DFT results

When TaO (R3̄m) (at 4 GPa) is calculated with PBEsol+SOC, the calculated E_gap is 0.0 eV.

When C₂₆H₁₈N₆O₁₂ (P1̄) is calculated with HSE06 hybrid DFT, the calculated E_gap is 3.0 eV.

When Pb₂SnCdSe₄ (Pm) is calculated with r2SCAN meta-GGA, the calculated E_gap is 1.3 eV.

When Ru₂NiSnSi₂ (P4/mmm) is calculated with HSE06 hybrid DFT, the calculated E_gap is 0.0 eV.

When VCr₃ (Immm) is calculated with revTPSS, the calculated E_gap is 0.0 eV.

When Rb₃KBr₄ (Pm3̄m) is calculated with HSE06 hybrid DFT, the calculated E_gap is 5.5 eV.

We ran DFT-LDA on TiSHBr (R3m) and found that its calculated E_gap is 1.0 eV.

When Cd₂PbAs₂ (P3̄m1) is calculated with HSE06 hybrid DFT, the calculated E_gap is 0.2 eV.

When LiGaSe2 (I-42d) is calculated with HSE06 hybrid DFT, the calculated E_gap is 3.2 eV. Measurements on it find a band gap of 3.4 eV (powder, optical band gap).

We ran WC on a (0001)-oriented V₄Cr₂Mn₃ surface (P3̄m1) (14.9 Å slab) and found that its calculated E_gap is 0.0 eV.

When Hf₂OsSi₂ (C2/m) is calculated with r2SCAN meta-GGA, the calculated E_gap is 0.0 eV.

We ran DFT (PBEsol) on KBaP (F4̄3m) (+2.4% equibiaxial strain in (110)) and found that its calculated E_gap is 1.0 eV.